PET-OMAD-S (machine-learned potential) gives rock-salt MgO (at 3 GPa) (remark: without LO-TO splitting) a highest Γ-point phonon frequency of 414 cm-1. Experimentally, MgO (rocksalt, Fm-3m) at ambient pressure has a highest zone-centre phonon of 396 cm⁻¹ (single crystal, 300 K, infrared spectroscopic ellipsometry).
r2SCAN gives cubic Pb2MgWO6 a m_e* of 1.02 m0.
r2SCAN+rVV10, against HSE06's band edges gives Se on Br's site in CuBeBr3 (Pmna) a depth of the donor charge transition level from the CBM of 2.64 eV, an acceptor ionization energy ΔE_A from the valence band edge of 1.69 eV and a depth ΔE of the deepest defect level from the closer of E_c and E_v of 1.69 eV.
r2SCAN+rVV10 predicts that CdZnTe2 (R3m) has a formation energy from the elements of -0.50 eV per atom.
PBEsol gives La2Ga2Te (P6_3/mmc, #194) a logarithmically averaged phonon energy ħω_log of 13.8 meV and a λ_ep⟨(ħω)²⟩ of 34 meV².
PBE predicts that Ca2Pt2Ge (Immm, #71) has a formation energy from the elements of -0.92 eV per atom.
r2SCAN predicts that CuP2 (P2_1/c, #14) has a high-frequency relative permittivity of 14.52, a lowest zone-centre optical mode frequency of 88 cm-1 and a maximum zone-center phonon frequency with LO-TO splitting of 491 cm-1. As measured, CuP2 (monoclinic, P21/c) has an electronic permittivity of 10.5 (film, 300 K, spectroscopic ellipsometry).
r2SCAN predicts that Pd4HgPb7 (P-43m, #215) has a formation energy from the elements of -0.20 eV per atom.
PBEsol gives Pt2Si (I4/mmm) (-1.5% biaxial strain in the (001) plane) an atomic volume of 15.1 Å3/atom. In experiments on unstrained Pt2Si (I4/mmm), the volume is 15.49 Å³/atom (diffraction).
HSE06, on the structure from r2SCAN+rVV10, of the electrons alone, at long wavelengths predicts that elpasolite K2LiAlF6 has a HSE06 refractive index of 1.417 and a HSE06-calculated refractive-index anisotropy Δn of 0.000. Experimentally, K2LiAlF6 (phase not stated) has a refractive index of 1.391 (at 589 nm, middle principal value).
r2SCAN gives HoNiSi3 (Cmmm, #65) a ρ_ph(300 K) along the best-conducting direction (r2SCAN) of 18.21 micro-ohm cm, a maximum-to-minimum directional resistivity ratio from the r²SCAN functional of 4.34, a ρ_ph(77 K) from Ziman's formula with r2SCAN of 3.70 micro-ohm cm, a phonon-limited temperature coefficient of resistivity α (300 K) of 0.374 % per K, an electron transport lifetime τ_tr at 300 K (Drude model, r2SCAN) of 9.9 fs and an intraband plasma energy at the r2SCAN level of 4.29 eV.
r2SCAN predicts that rock-salt CaS (at 1 GPa) has an atomic volume of 22.8 Å3/atom. When CaS (Fm-3m) at ambient pressure is measured, the volume is 23.03 Å³/atom (diffraction).